First-principles data

Compound; Space group; System; Functional; Result; measured
Be3Mn; P-4m2, tetragonal; -; DFT-r2SCAN; "crystallographic density D_x 3.82 g/cc; formation energy ΔE_cp relative to the most competing phases 33 meV/atom; energy of cohesion 3.81 eV per atom; electronic density of states at the Fermi level N(E_F) 0.24 per eV per atom"; -
Ga4SnSr2Zn3; P-4m2, tetragonal; -; DFT-r2SCAN; calculated fundamental gap including spin–orbit effects 0.00 eV; -
AsCTi2; P63/mmc, hexagonal; -; DFT-r2SCAN; "dip position in the reflection spectrum 500 nm; reflectance R(λ_dip) 42 %"; -
ScGe on GaN(10-10); -; -; DFT-r2SCAN; γ_int 0.90 J m⁻²; -
AuSiY; Immm, orthorhombic; -; DFT-r2SCAN; atomic volume 21 Å^3/atom; AuSiY (P63mc): volume = 20.03 Å³/atom (diffraction)
CdCl8In2U; P2/m, monoclinic; -; r²SCAN+U; "distance between the nearest cadmium and chlorine atoms 2.41 Å; distance between the nearest uranium and chlorine atoms 2.64 Å; distance between the nearest indium and chlorine atoms 3.10 Å"; -
Nb3P; I-4, tetragonal; (101) face, terminated by P over Nb; DFT-r2SCAN; work function φ 4.2 eV; -
magnesite (magnesium carbonate); R-3c, rhombohedral; at 15 GPa; DFT-PBEsol; "G_Hill 87.61 GPa; Young's modulus (Voigt–Reuss–Hill average) 226.4 GPa; C11 365.1 GPa; C12 130.1 GPa; C13 119.3 GPa"; "MgCO3 (R-3c) at ambient pressure: C13 = 58.8 GPa (ultrasonic); MgCO3 (calcite type, R-3c) at ambient pressure: shear modulus = 67.93 GPa (298 K, Hill average of single-crystal stiffnesses, ultrasonic pulse); MgCO3 (magnesite, R-3c) at ambient pressure: Young's modulus = 169.7 GPa, C11 = 259 GPa, C12 = 75.6 GPa"
F7IrY; P21/c, monoclinic; -; DFT-r2SCAN; splitting between the top valence band and the next same-spin band 0.00 eV; -
Ga4Ni2RhSr; R-3m, rhombohedral; -; DFT-r2SCAN; "zz component of the Sr electric-field-gradient tensor in its principal axis system 0.02 ×10²¹ V/m²; zz component of the Ni electric-field-gradient tensor in its principal axis system -0.81 ×10²¹ V/m²; asymmetry parameter η of the Ni EFG tensor 0.00; magnitude of C_Q(Ni) 3.16 MHz; max. NQR freq. (Ni) 1.58 MHz; zz component of the Rh electric-field-gradient tensor in its principal axis system -1.33 ×10²¹ V/m²"; -
Al5RhSc6; Cmmm, orthorhombic; -; DFT-r2SCAN; "L* 79; CIE a* 0.00; CIELAB b* 4; chroma in the CIE L*a*b* colour space 4"; -
SrZn(OH)4·H2O; P-1, triclinic; -; DFT-r2SCAN; "electron eff. mass (17° off the (100) normal) 0.46 m_e; effective electron mass at 24° to the c direction 0.48 m_e; electron effective mass m* along a direction tilted 36° from the reciprocal axis b* 0.48 m_e"; -